Calculated properties

Calculations on Rb₂GeS₃ (C2/m) with rev-vdW-DF2 yield a volume of 30 Å³ per atom. When Rb2GeS3 (C2/m) is measured, the volume is 30.40 Å³/atom (296 K, diffraction).
With r2SCAN+D4, we obtain for Si₂H₅O(OH) (Cc) a volume of 11 Å³ per atom.
Calculations on BiBrCl₂ (Cmcm) with r2SCAN+D4 yield a volume of 31 Å³ per atom.
Calculations on SrCo₂TeO₆ (R3) with r2SCAN+U yield an E_f of -1.7 eV per atom.
With DFT-PBEsol, we obtain for face-centered cubic Au (+1% biaxial strain in the (001) plane) a density of 19.22 g/cm³, a mean NN distance of 2.874 Å, a distance from gold to the closest atom in its first coordination shell of 2.874 Å, a maximum distance from Au to its first-shell neighbors of 2.915 Å and a relative change in the (001) interplanar spacing of -1.877 %. Experimentally, unstrained Au (ccp, Fm-3m) has a density of 19.32 g/cm³ (293 K).
With PBE+D3, we obtain for Mg₂SSe (P4̄m2) a volume of 24 Å³ per atom.
With PBEsol+D3(BJ), we obtain for antiperovskite Na₃OI a volume of 19 Å³ per atom.
Calculations on a nanosheet of ZrS₂ (P6₃mc) (2 layers) with DFT (LDA) yield a cleaving energy of 0.3 J/m2.
Calculations on CaBiCl₂ (R3̄m) with r2SCAN+rVV10 yield a density of 4.26 g/cm³, an energy above the convex hull of competing phases of 64 meV per atom and a cohesive energy of the solid of 3.89 eV per atom.
With r2SCAN+rVV10, we obtain for CaMg₂Bi₂ (P6₃/mmc) (remark: without LO-TO splitting) a maximum zone-center phonon frequency (no LO-TO splitting) of 241 cm^-1.
Calculations on ThZr(CN₂)N₂ (P4mm) with DFT-r2SCAN yield an E_f of -1.3 eV per atom.
Calculations on ScO(OH) (Cmc2₁) with r2SCAN+D4 yield an E_nonpolar − E_polar of 44.8 meV per atom and a polarization switching barrier of 44.8 meV per atom.
With r2SCAN with the coupling to phonons, we obtain for NaPtH₃ (Pm3̄m) a r2SCAN Sommerfeld coefficient of 1.61 mJ/(mol K²).
Calculations on V₃Fe₃C (Fd3̄m) with r2SCAN, from the Fermi surface yield a directionally averaged Drude plasma energy of 2.19 eV.
With derived from G₀W₀@r2SCAN, we obtain for Ge₂TeSe (R3m) a computed electronic energy gap Eg in the G0W0 approximation of 0.78 eV.
With MACE-MPA-0 (machine-learned potential), we obtain for zinc-blende ZnS (F-43m) (-1.5% uniaxial strain along [111]) an E(ε) − E(0) of 1.649 meV per atom and a uniaxial tensile stress (negative in compression) of -1.738 GPa.
Calculations on Mg2CuAsS (P3m1) with DFT-r2SCAN yield a density of 3.47 g/cm³, an energy above the convex hull of competing phases of 63 meV per atom and a cohesive energy of the solid of 3.50 eV per atom.
With r2SCAN+U, we obtain for Ba₂CrRuO₆ (Fm3̄m) a density of 6.90 g/cm³ and an energy above the convex hull of competing phases of 31 meV per atom.
With DFT-r2SCAN, we obtain for Ta₄NiP (P4/mcc) a density of 14.61 g/cm³, a cohesive energy of the solid of 7.15 eV per atom and an electronic DOS g(EF) of 0.65 per eV per atom.
With r2SCAN+rVV10, we obtain for Rb₂CaSnPo₄ (I4̄2m) a volume of 40 Å³ per atom.
Calculations on Na₂O (Fm3̄m) with SCAN yield a volume of 14 Å³ per atom. As measured, it has a volume of 14.25 Å³/atom (diffraction).
Calculations on Ba₆GeN₃ (P6₃/m) with DFT-r2SCAN yield a density of 4.63 g/cm³, a cohesive energy of the solid of 3.60 eV per atom and an electronic DOS g(EF) of 0.036 per eV per atom.
With PBE force theorem, mean field, we obtain for MnCo2Zn2 (P41212) (transition: Curie) a mean-field Curie temperature from the magnetic force theorem of 1057 K.
With DFT (LDA), we obtain for a nanosheet of TiSn₄S₁₀ (C2/m) (1 layer) a cleaving energy of 0.3 J/m2.
With DFT-PBE, we obtain for rock-salt SrS (Fm-3m) (+1% uniaxial strain along [001], other dimensions held) (remark: doubtful) a me* of 0.40 m0.
With DFT-HSE06, we obtain for zinc-blende BAs (+1.2% biaxial strain in the (111) plane) a computed min. direct gap of 3.992 eV. When unstrained BAs (F-43m) is measured, the smallest direct gap is 4.12 eV (298 K, ellipsometry).
Calculations on RbNbB₆O₁₂ (R3̄c) (gap: G0W0) with the Bethe-Salpeter equation (on r2SCAN's bands, from G0W0's gap) yield a computed first bright exciton energy (based on the G0W0 gap) of 5.17 eV.
With DFT-r2SCAN, we obtain for AgYMgTe₃ (R3m) a volume of 33 Å³ per atom.
With EAM (force field), we obtain for AgAl₅ (P2/m) an arithmetic mean of the Voigt and Reuss shear moduli of 27.10 GPa, an isotropic Young's modulus in the Voigt–Reuss–Hill (VRH) scheme of 73.95 GPa, a ν (Hill average) of 0.364, a longitudinal wave speed cL in a polycrystal of 5.608 km s⁻¹, a transverse wave speed cT in a polycrystalline solid of 2.591 km s⁻¹ and a Debye characteristic temperature from elastic data of 340.4 K.
With DFT-PBE, we obtain for a neutral O vacancy (next to 3 Cd and 1 Zn) in CdZn2O3 (P3m1) (24-atom cell) a computed largest eigenvalue gap in the neighborhood of the Fermi level of 0.908 eV and a computed energy of the lowest unoccupied state relative to the highest occupied state of 0.908 eV.
With DFT (LDA), we obtain for delafossite CuInO₂ a lowest zone-centre optic mode frequency (negative when imaginary) of 120.8 cm^-1.
With r2SCAN+rVV10, we obtain for KSn₂SbTe₄ (R3̄m) a wavenumber of the softest optical phonon of 39 cm^-1 and a highest zone-centre phonon wavenumber with the longitudinal-optical (LO) correction of 163 cm^-1.